Formula & Symmetry & Case & Method & Remark & Result & expt. \\
\hline
La3Ru2In3 & C2/m & - & r2SCAN & - & hull distance 0.0 meV atom⁻¹; crystal binding energy relative to isolated atoms 4.49 eV/atom; DOS(EF) 0.50 per eV per atom; γ_band 9.36 mJ/(mol K²); ρ_calc 7.74 g/cm³ & - \\
Cr2Ga & I4/mmm & - & PBEsol+DMFT & - & coefficient of the T-linear term in the electronic heat capacity 8.946 mJ/(mol K²) & - \\
PaS3 & P21/m & - & r2SCAN+rVV10 & - & hull distance 4 meV atom⁻¹; crystal binding energy relative to isolated atoms 5.57 eV/atom; DOS(EF) 0.22 per eV per atom; γ_band 2.04 mJ/(mol K²); ρ_calc 5.87 g/cm³; formation energy with SOC -1.561 eV/atom & - \\
TiCoSi & Pnma & external pressure of 4 GPa & PBEsol+DMFT & - & coefficient of the T-linear term in the electronic heat capacity 7.248 mJ/(mol K²) & - \\
W3CoB4 & Pmm2 & - & r2SCAN & - & hull distance 85 meV atom⁻¹; crystal binding energy relative to isolated atoms 6.99 eV/atom; DOS(EF) 0.34 per eV per atom; γ_band 6.40 mJ/(mol K²); ρ_calc 13.89 g/cm³; formation energy with SOC -0.301 eV/atom & - \\
amorphous Ta0.89Sc0.11O2.39 & - & - & r2SCAN+rVV10 & a learned potential made the glass & phonon entropy Sph (T = 300 K) 2.41 k_B per atom; ZPVE 72.0 meV atom⁻¹ & - \\
FeSi-type manganese monosilicide & - & double counting: fixed, bands: pbesol, kelvin: 600 & PBEsol+DMFT at 600 K with a fixed double counting, paramagnetic & - & paramagnetic DMFT band gap 0.0 eV; ratio of the DMFT effective mass to the band mass 2.10; linear specific-heat coefficient γ (DMFT, per f.u.) 13.3 mJ/(mol K²); maximum persistent local magnetic moment along one axis in the paramagnetic state (DMFT) 0.80 μB; largest DMFT instantaneous local moment m_inst along the spin quantisation axis 2.05 μB & MnSi (P213): band gap = 0 eV (a metal, no gap), Sommerfeld coefficient = 38 mJ/(mol K²) (early sample of moderate quality, heat capacity) \\
V6IrGe & Pm-3 & - & r2SCAN & - & hull distance 22 meV atom⁻¹; crystal binding energy relative to isolated atoms 5.33 eV/atom; DOS(EF) 0.99 per eV per atom; γ_band 18.64 mJ/(mol K²); ρ_calc 8.85 g/cm³; formation energy with SOC -0.458 eV/atom & - \\
CuInTe2 & I-42d & - & first-order quasi-harmonic phonons in HSE06 (with r2SCAN's k-mesh correction) & - & HSE06 direction-averaged linear CTE at 300 K 10.5 ppm/K; mean linear thermal expansion coefficient from 300 to 1000 K calculated with HSE06 10.9 ppm/K; mode-averaged Gruneisen parameter ⟨γ⟩ from HSE06 at T = 300 K 1.09; HSE06 thermal pressure coefficient at 300 K 1.43 MPa/K; HSE06-calculated bulk modulus in the Reuss approximation at T = 300 K 44.1 GPa; Cp(300 K) from HSE06 98.0 J/(mol K) & linear thermal expansion coefficient = 9.29 10⁻⁶/K (300 K, quoted from Novikova), bulk modulus = 36 GPa (chalcopyrite) \\
BaPdAs & P213 & - & r2SCAN+rVV10 & - & hull distance 0.0 meV atom⁻¹; crystal binding energy relative to isolated atoms 4.31 eV/atom; DOS(EF) 0.29 per eV per atom; γ_band 2.04 mJ/(mol K²); ρ_calc 6.88 g/cm³ & - \\
Cr3Si-type Nb3Rh & - & - & PBEsol & - & lowest zone-center optical phonon frequency (negative if imaginary) 108.0 cm⁻¹; orientation-averaged linear thermal expansion coefficient αL(300 K) 5.759 ppm/K; Grüneisen constant γ at 300 K 1.571; isobaric heat capacity Cp at T = 300 K 97.68 J/(mol K); S_298.15 133.72 J/(mol K) & - \\
La5Pt4Au & Immm & - & r2SCAN & - & hull distance 31 meV atom⁻¹; crystal binding energy relative to isolated atoms 5.75 eV/atom; DOS(EF) 0.49 per eV per atom; γ_band 11.5 mJ/(mol K²); ρ_calc 10.04 g/cm³; formation energy with SOC -1.125 eV/atom & - \\
BaInGe2S6 & C2/c & - & r2SCAN+rVV10 & - & hull distance 98 meV atom⁻¹; crystal binding energy relative to isolated atoms 4.01 eV/atom; DOS(EF) 0.14 per eV per atom; γ_band 3.2 mJ/(mol K²); ρ_calc 4.00 g/cm³ & - \\
Ti3Nb3Au2 & R32 & - & PBEsol+DMFT & - & coefficient of the T-linear term in the electronic heat capacity 10.208 mJ/(mol K²) & - \\
CaRh3P2 & C2/m & - & r2SCAN & - & hull distance 42 meV atom⁻¹; crystal binding energy relative to isolated atoms 5.20 eV/atom; DOS(EF) 0.34 per eV per atom; γ_band 4.74 mJ/(mol K²); ρ_calc 7.37 g/cm³ & - \\
Sr5Ag2 & C2/c & - & r2SCAN & - & crystal binding energy relative to isolated atoms 2.27 eV/atom; DOS(EF) 0.85 per eV per atom; γ_band 14.07 mJ/(mol K²); ρ_calc 3.74 g/cm³ & - \\
SrNiZrS3 & Cmcm & - & r2SCAN & - & hull distance 4 meV atom⁻¹; crystal binding energy relative to isolated atoms 5.24 eV/atom; DOS(EF) 0.12 per eV per atom; γ_band 1.68 mJ/(mol K²); ρ_calc 4.76 g/cm³ & - \\
Mn3Sn & Pm-3n & - & r2SCAN & - & hull distance 51 meV atom⁻¹; crystal binding energy relative to isolated atoms 3.24 eV/atom; DOS(EF) 0.63 per eV per atom; γ_band 5.96 mJ/(mol K²); ρ_calc 7.02 g/cm³; formation energy with SOC -0.004 eV/atom & Mn3Sn (P63/mmc): Sommerfeld coefficient = 32.48 mJ/(mol K²) (single crystal, fit over 2-15 K, low-temperature specific heat) \\
Ag6Au5Bi & Cmmm & - & r2SCAN & - & hull distance 51 meV atom⁻¹; crystal binding energy relative to isolated atoms 3.07 eV/atom; DOS(EF) 0.28 per eV per atom; γ_band 8.0 mJ/(mol K²); ρ_calc 13.86 g/cm³; formation energy with SOC -0.005 eV/atom & - \\
PdCu2Ag & P4/mmm & - & r2SCAN & - & hull distance 59 meV atom⁻¹; crystal binding energy relative to isolated atoms 3.72 eV/atom; DOS(EF) 0.26 per eV per atom; γ_band 2.48 mJ/(mol K²); ρ_calc 10.3 g/cm³ & - \\
LiCoBeSi & F-43m & - & r2SCAN, harmonic & - & edge wavenumber ratio ν_high/ν_low for the first gap in the r2SCAN lattice vibration spectrum (1 in the absence of a gap) 1.04; zero-point energy (r2SCAN) 62.4 meV atom⁻¹; r²SCAN-calculated S_vib at 298 K 76.8 J/(mol K); CV per unit volume at 298 K (r²SCAN, harmonic) 3.3 MJ/(m³·K) & - \\
Pt2CuSi4 & Cc & - & r2SCAN & - & hull distance 95 meV atom⁻¹; crystal binding energy relative to isolated atoms 5.16 eV/atom; DOS(EF) 0.23 per eV per atom; γ_band 3.78 mJ/(mol K²); ρ_calc 8.45 g/cm³; formation energy with SOC -0.309 eV/atom & - \\
CsEr6CI12 & R-3 & - & r2SCAN+rVV10 & - & CV at 50 K 292 J/(mol K); CV at 100 K 418 J/(mol K); CV at 200 K 474 J/(mol K); CV at 298 K 488 J/(mol K); CV at 600 K 496 J/(mol K); CV at 1000 K 498 J/(mol K) & - \\
CoNiCu3 & Cm & - & PBEsol+DMFT & - & coefficient of the T-linear term in the electronic heat capacity 37.225 mJ/(mol K²) & - \\
Mn6O & P-31m & - & PBEsol+DMFT & - & coefficient of the T-linear term in the electronic heat capacity 36.078 mJ/(mol K²) & - \\
ScHf2Ru4Al & R-3m & - & r2SCAN & - & hull distance 18 meV atom⁻¹; crystal binding energy relative to isolated atoms 6.46 eV/atom; DOS(EF) 0.47 per eV per atom; γ_band 8.80 mJ/(mol K²); ρ_calc 10.95 g/cm³; formation energy with SOC -0.776 eV/atom & - \\
Li2Nb2OsIrGa2 & P-4m2 & - & r2SCAN & - & hull distance 0.0 meV atom⁻¹; crystal binding energy relative to isolated atoms 5.12 eV/atom; DOS(EF) 0.56 per eV per atom; γ_band 10.64 mJ/(mol K²); ρ_calc 10.38 g/cm³; formation energy with SOC -0.496 eV/atom & - \\
La5Te5S & C2/m & - & r2SCAN+rVV10 & - & hull distance 60 meV atom⁻¹; crystal binding energy relative to isolated atoms 5.26 eV/atom; DOS(EF) 0.46 per eV per atom; γ_band 11.8 mJ/(mol K²); ρ_calc 5.95 g/cm³; formation energy with SOC -1.911 eV/atom & - \\
Ba2CaSi4B2O14 & I-42m & - & r2SCAN & - & CV at 50 K 62 J/(mol K); CV at 100 K 145 J/(mol K); CV at 200 K 271 J/(mol K); CV at 298 K 359 J/(mol K); CV at 600 K 490 J/(mol K); CV at 1000 K 538 J/(mol K) & - \\
Sm-type dysprosium (Dy) & - & - & r2SCAN & - & hull distance 0.0 meV atom⁻¹; DOS(EF) 0.78 per eV per atom; γ_band 1.83 mJ/(mol K²); ρ_calc 8.45 g/cm³; net magnetisation without the 4f contribution 0.00 μB per formula unit & Dy (P63/mmc): Sommerfeld coefficient = 4.5 mJ/(mol K²), density = 8.559 g/cm³ (293 K) \\
Y4PtTe3 & Cmmm & - & r2SCAN+rVV10 & - & hull distance 46 meV atom⁻¹; crystal binding energy relative to isolated atoms 5.39 eV/atom; DOS(EF) 0.53 per eV per atom; γ_band 10.08 mJ/(mol K²); ρ_calc 6.85 g/cm³; formation energy with SOC -1.506 eV/atom & - \\
Mn3Fe5 (11-20) & R-3m & 3.6 Å thick layer & PBEsol+DMFT & not the ground state & coefficient of the T-linear term in the electronic heat capacity 127.36 mJ/(mol K²) & - \\